Calculated properties

Crystal  Symmetry  System  Method  Result  experiment
rock salt rubidium bromide  -  -  DFT (PBEsol)  Voigt–Reuss–Hill shear modulus 6.95 GPa; Young's modulus (Voigt–Reuss–Hill average) 17.89 GPa; elastic constant C11 33.57 GPa; elastic constant C12 4.17 GPa; elastic constant C44 3.99 GPa  shear modulus = 6.46 GPa, Young's modulus = 17 GPa (polycrystal, 298 K), C11 = 31.6 GPa (295 K), C12 = 4.8 GPa (single crystal), C44 = 4.085 GPa (4.2 K)
NaCl-type lanthanum monophosphide  -  -  PET-OMAD-S (machine-learned potential)  Voigt–Reuss–Hill shear modulus 20.14 GPa; Young's modulus (Voigt–Reuss–Hill average) 54.96 GPa; elastic constant C11 151.6 GPa; elastic constant C12 25.64 GPa; elastic constant C44 7.02 GPa; νH 0.364  -
B2 MgTl  Pm-3m  -  PET-OMAD-S (machine-learned potential)  Voigt–Reuss–Hill shear modulus 10.45 GPa; Young's modulus (Voigt–Reuss–Hill average) 28.74 GPa; elastic constant C11 52.99 GPa; elastic constant C12 30.88 GPa; elastic constant C44 10.07 GPa; νH 0.375  -
Zn4S3O  P-43m  -  PET-OMAD-S (machine-learned potential)  Voigt–Reuss–Hill shear modulus 34.25 GPa; Young's modulus (Voigt–Reuss–Hill average) 90.99 GPa; highest zone-center phonon frequency of the computed cell 394.4 cm-1; enthalpy of mixing ΔH_mix from the F-43m end members ZnS and ZnO 63.75 meV per atom; νH 0.329; longitudinal wave velocity of the polycrystalline aggregate 5.441 km/s  -
Ti4Si3Ge  P2/m  -  PET-OMat-S (machine-learned potential)  Voigt–Reuss–Hill shear modulus 53.84 GPa; Young's modulus (Voigt–Reuss–Hill average) 140.8 GPa  -
GaAs (gallium monoarsenide)  -  under biaxial strain of -3% in the (001) plane  DFT (PBEsol)  Voigt–Reuss–Hill shear modulus 43.36 GPa; Young's modulus (Voigt–Reuss–Hill average) 110.4 GPa; elastic strain energy 16.48 meV per atom; νH 0.273; longitudinal wave velocity of the polycrystalline aggregate 5.038 km/s  unstrained GaAs (F-43m): shear modulus = 48.7 GPa, Young's modulus = 119 GPa (single crystal), Poisson's ratio = 0.24, longitudinal speed of sound = 5.24 km/s
AlBN2  R3m  -  DFT (PBEsol)  Voigt–Reuss–Hill shear modulus 141.3 GPa; Young's modulus (Voigt–Reuss–Hill average) 357.3 GPa; elastic constant C11 432.9 GPa; elastic constant C12 174.3 GPa; elastic constant C13 100.8 GPa  -
Ni3Y2S2  R-3m  -  MACE-MPA-0 (machine-learned potential)  Voigt–Reuss–Hill shear modulus 26.92 GPa; Young's modulus (Voigt–Reuss–Hill average) 72.18 GPa; elastic constant C11 118.7 GPa; elastic constant C12 57.86 GPa; elastic constant C13 54.86 GPa; elastic constant C33 107.6 GPa  -
Ca2SeO  P4/mmm  -  DFT (PBEsol)  Voigt–Reuss–Hill shear modulus 46.03 GPa; Young's modulus (Voigt–Reuss–Hill average) 112.2 GPa; highest zone-center phonon frequency of the computed cell 327.9 cm-1; νH 0.218; longitudinal wave velocity of the polycrystalline aggregate 5.964 km/s; speed of sound (shear waves, polycrystal) 3.580 km/s  -
ordered Sc0.5Al0.5N  R3m  -  DFT (PBEsol)  Voigt–Reuss–Hill shear modulus 56.47 GPa; Young's modulus (Voigt–Reuss–Hill average) 152.2 GPa; elastic constant C11 277.0 GPa; elastic constant C12 110.4 GPa; elastic constant C13 98.36 GPa  -
GaAl2PN2  Cm  -  DFT (PBEsol)  Voigt–Reuss–Hill shear modulus 79.52 GPa; Young's modulus (Voigt–Reuss–Hill average) 201.1 GPa; νH 0.265; Vickers hardness (empirical model) 12.01 GPa; longitudinal wave velocity of the polycrystalline aggregate 8.110 km/s; speed of sound (shear waves, polycrystal) 4.588 km/s  -
Ru2IrNi  P-6m2  -  PET-OMAD-S (machine-learned potential)  Voigt–Reuss–Hill shear modulus 146.3 GPa; Young's modulus (Voigt–Reuss–Hill average) 377.9 GPa; elastic constant C11 538.9 GPa; elastic constant C12 197.3 GPa; elastic constant C13 182.6 GPa; elastic constant C33 521.7 GPa  -